First-principles data

According to r2SCAN meta-GGA, RbCl (P6$_{3}$/mmc) (remark: without LO-TO splitting) has a maximum zone-center phonon frequency (no LO-TO splitting) of 161 1/cm. In experiments on RbCl (Fm-3m), the highest zone-centre phonon is 118 cm⁻¹ (film, far-infrared transmission).

At the r2SCAN+U level, Co$_{2}$ThPaO$_{8}$ (I$\bar{4}$m2) shows a magnetic moment of 0.00 μB per atom.

At the r2SCAN+rVV10 level, Ba$_{3}$Pt$_{2}$Sb$_{3}$ (Cmcm) shows an ε$_{2}$ at 3 eV excluding the intraband (Drude) term of 7.6 and an ε$_{2}$ at 5 eV excluding the intraband (Drude) term of 7.0.

According to HSE06 hybrid DFT, La4Sb2N2Se (C2/m) has a bandgap calculated with spin–orbit coupling (SOC) of 0.00 eV.

At the HSE06 hybrid DFT level, NaPaF$_{6}$ (Fm$\bar{3}$m) shows a theoretical E$_{g}$ of 6.97 eV.

At the r2SCAN meta-GGA level, SrCa$_{2}$Ag$_{6}$ (P6/mmm) shows an atomic volume of 24.4 Å3/atom.

According to r2SCAN+U, Na5CoF8 (Cmmm) has an E above hull of 33 meV per atom and a calculated density of 2.78 g/cm³.

According to r2SCAN meta-GGA, ZnIn$_{2}$GeN$_{4}$ (I$\bar{4}$2m) (600 K) has a lattice thermal conductivity κ$_{L}$ in the a direction of 17 W m⁻¹ K⁻¹, a b-axis lattice thermal conductivity of 17 W m⁻¹ K⁻¹ and a lattice part of the thermal conductivity along c of 17 W m⁻¹ K⁻¹.

At the DFT (PBEsol) level, MnInNO (Pmc2$_{1}$) (remark: not the ground state) shows a frequency of the lowest Γ-point optical mode (negative values denote imaginary frequencies) of 64.24 1/cm.

According to r2SCAN+rVV10 with HSE06 band edges, H$_{i}$ in PdGeO$_{4}$ (C2/m) (remark: further charges may be stable) has a (0/+1) CTL above the VBM of 2.15 eV and a (0/+1) CTL below the CBM of 0.96 eV.

According to r2SCAN+rVV10 with HSE06 band edges, Vac$_{Se}$ in PbSe$_{2}$ (Pa$\bar{3}$) (growth conditions most conducive to defect formation) (remark: further charges may be stable; From another starting structure this defect rearranged the whole cell, so a lower form exists, its energies are upper limits, and its levels may be wrong) has a formation energy in the 0 charge state with the Fermi level at the valence band maximum of 0.33 eV.

According to DFT (PBEsol), Mn$_{2}$Ir (C2/m) (9 GPa) has an electronic density of states near the Fermi level (within about 0.2 eV) of 0.964 states/eV per atom.